Computed values

| crystal | symmetry | case | theory | remark | result | experimental value |
|---|---|---|---|---|---|---|
| Ca₄O₁₉Ru₆ | I23, No. 197 | - | r2SCAN | - | net magnetization 0.00 μB/atom | - |
| Ba3In2P4 | Pnnm | - | r²SCAN+rVV10 | - | effective mass of electrons 0.28 m0 | - |
| GeO₄Pb | Cmmm, No. 65 | - | LDA | - | formation energy from the elements -1.51 eV atom⁻¹ | - |
| EuGe2I6 | C2/m | - | r²SCAN+rVV10 | - | mean Bader atomic volume of europium 21.6 Å3; mean Bader atomic volume of germanium 19.6 Å3; mean Bader atomic volume of iodine 47.2 Å3 | - |
| AmCu₂NbO₈Ra₂ | P4/mmm, No. 123 | - | r²SCAN+U | - | free-carrier plasma frequency 0.34 eV; √⟨v_F²⟩ 0.89 ×10⁵ m/s; ρλ 486 ×10⁻¹⁶ Ω m²; minimum plasma frequency 0.09 eV; ħω_p (max) 0.41 eV; ρλ product along the best axis 333 ×10⁻¹⁶ Ω m² | - |
| Cu₃PtZr₄ | Pmm2, No. 25 | - | r2SCAN | - | net magnetization 0.00 μB/atom | - |
| CoIrNb₂ | R3̄m, No. 166 | - | BLYP | doubtful: it includes the strain energy of another functional's geometry | formation energy from the elements -0.13 eV atom⁻¹ | - |
| BLa₃N₂O₃ | Pnma, No. 62 | missing N atom, crystallographic site 4c, frac. coords. [0.24, 0.25, 0.3] | DD-RSH-CAM | further charges may be stable | (2+/3+) defect level above the top of the valence band 1.78 eV; (2+/3+) defect level below the bottom of the conduction band 0.91 eV; (1+/2+) defect level above the top of the valence band 1.87 eV; (1+/2+) defect level below the bottom of the conduction band 0.82 eV | - |
| P₂S₆Sr₂ | P2₁/c, No. 14 | interstitial H | HSE06 | - | (1−/1+) defect level above the top of the valence band 2.33 eV; (1−/1+) defect level below the bottom of the conduction band 1.94 eV | - |
| InNb₂Ru₃ | P4/mmm, No. 123 | - | r2SCAN | metallic, and in good metals electrons carry most of the heat | B/G 2.82; longitudinal sound velocity 5.51 km s⁻¹; transverse sound velocity 2.71 km s⁻¹; average sound velocity 3.04 km s⁻¹; Debye temperature 359 K; κ_min 0.96 W/m-K | - |
| ordered YGa₁.₅Al₁.₅B₄O₁₂ | P1, No. 1 | - | r2SCAN | - | convex hull distance ΔE_hull 5 meV per atom; E_coh 6.47 eV atom⁻¹; D_calc 4.19 g/cc | - |
| Mg₄Pd₂Y₃ | C2/m, No. 12 | - | PET-OMAD-S (machine-learned potential) | without LO-TO splitting | top zone-centre optical mode 272 cm^-1 | - |
| melt-quenched amorphous In₂O₃–SiO₂ (69.5 mol% In₂O₃, 30.5 mol% SiO₂) | - | - | r2SCAN | a learned potential made the glass | ε(0) 14.287 | - |
| Sr₀.₅Pb₀.₅SnO₃/Ba₀.₅Sr₀.₅Hf₀.₇₅Ti₀.₂₅O₃, pseudomorphic on Ba₀.₅Sr₀.₅Hf₀.₇₅Ti₀.₂₅O₃(001) | - | - | a dielectric-dependent hybrid+SOC | this method failed a lab check: barrier for electrons | ΔE_c (Ba₀.₅Sr₀.₅Hf₀.₇₅Ti₀.₂₅O₃ relative to Sr₀.₅Pb₀.₅SnO₃) 0.755 eV | - |
| Ca₄In₃Sn | P4/mmm, No. 123 | - | r2SCAN | - | DOS at the Fermi level (SOC included) 0.43 per eV per atom | - |
| FeMo₃Ta₄ | Pmmm, No. 47 | - | r²SCAN+SOC | - | μ_orb of Fe (spins ∥ c) 0.072 μ_B; orbital magnetic moment of iron with spins along the b axis 0.061 μ_B | - |
| ordered Hg₀.₂₅Zn₀.₇₅Te | Pmn2₁, No. 31 | antisite Te on the Hg sublattice | r²SCAN+rVV10 with HSE06 band edges | further charges may be stable | ZPL for capture of a valence-band hole (initial charge state -2) 1.11 eV; Franck–Condon relaxation energy on hole trapping by the -2 charge state 0.45 eV; PL band maximum ħω_max for radiative capture of a VBM hole in charge state -2 0.65 eV; emission FWHM at 300 K for hole capture in charge state -2 0.36 eV | - |
| PtS₆Se₂Sn₃ | P3m1, No. 156 | - | r²SCAN0+SOC | - | theoretical smallest valence-to-conduction band gap at the same k-point 2.888 eV | - |
| Au₂Ca₅Ir | Pbam, No. 55 | - | r2SCAN | - | free-carrier plasma frequency 2.49 eV; √⟨v_F²⟩ 4.01 ×10⁵ m/s; ρλ 34.1 ×10⁻¹⁶ Ω m²; minimum plasma frequency 2.26 eV; ħω_p (max) 2.63 eV; ρλ product along the best axis 32.1 ×10⁻¹⁶ Ω m² | - |
| LaO₈ScV₂ | I4̄m2, No. 119 | - | r2SCAN | - | effective mass of electrons 1.20 m0 | - |
| N₂Sc₃ | P3̄m1, No. 164 | - | r2SCAN | metallic, and in good metals electrons carry most of the heat | κ_el at 300 K from the Wiedemann–Franz relation 35 W/m-K; B/G 1.65; longitudinal sound velocity 7.84 km s⁻¹; transverse sound velocity 4.54 km s⁻¹; average sound velocity 5.04 km s⁻¹; Debye temperature 620 K; κ_min 1.6 W/m-K | - |
| Ir₈MgSc₃ | P3m1, No. 156 | - | r2SCAN | - | reflection dip wavelength λ_dip 700 nm; R_min at the reflectivity dip 61 % | - |
| Ta3Nb3Rh2 | Pmm2 | - | r2SCAN | - | ε_1 at 633 nm -4.1; imaginary relative permittivity (2nk) at 633 nm 38 | - |
| AsCo | P6₃/mmc, No. 194 | - | r2SCAN | - | K_0 146 GPa | AsCo (MnP-type orthorhombic, Pnma): bulk modulus 123 GPa (high-pressure diffraction) |
| CoRh₃ | Pm3̄m, No. 221 | - | OFR2 | - | D(E) averaged from about 0.2 eV below to about 0.2 eV above E_F 1.318 states/eV per atom; ⟨v_F⟩ 3.669 10⁵ m/s; DOS spin polarization near E_F -10.31 %; largest local spin magnetic moment μ_spin 1.926 μ_B | - |
| Ba₃PSb | Pmmn, No. 59 | - | PET-OMAD-S (machine-learned potential) | - | V/N 38.5 Å³/atom | - |
| C2H6MgO6 | P21/c | - | r²SCAN+rVV10 | - | convex hull distance ΔE_hull 77 meV per atom; E_coh 4.54 eV atom⁻¹; D_calc 1.82 g/cc | - |
| NaSe₄Tl₂U | P2/m, No. 10 | - | r²SCAN+rVV10 shifted to the HSE06 gap | - | principal refractive index at 589 nm (30° from a) 3.08; n_b(589 nm) 3.38; refractive index at 589 nm at 13° to the c axis 3.63 | - |
| K6ZnO4 | P63mc | - | r2SCAN | - | V/N 18.3 Å³/atom | - |
| GaH₂Rb | Pnma, No. 62 | - | r²SCAN shifted to the HSE06 gap | - | theoretical absorption onset relative to the band gap 0.10 eV; direct absorption onset at α = 10 μm⁻¹ 2.25 eV; direct absorption coefficient at 589 nm 0.00 per μm; limiting efficiency of a 0.5-micrometre-thick solar cell based on the direct absorption spectrum 17.6 % | - |
| Ba₃O₅TeYb₂ | P4/mmm, No. 123 | - | PBEsol+U | has imaginary modes | ion-clamped dielectric constant 5.34; n 2.31; optical birefringence 0.005; below-bandgap Fresnel reflectance 0.157; electronic polarizability volume 30.9 Å³ per formula unit; highest longitudinal-optic (LO) polar mode frequency 728 cm^-1 | - |
| SiW₂ (011) surface | Fddd, No. 70 | - | PBEsol | - | surface energy 2.88 J/m^2 | - |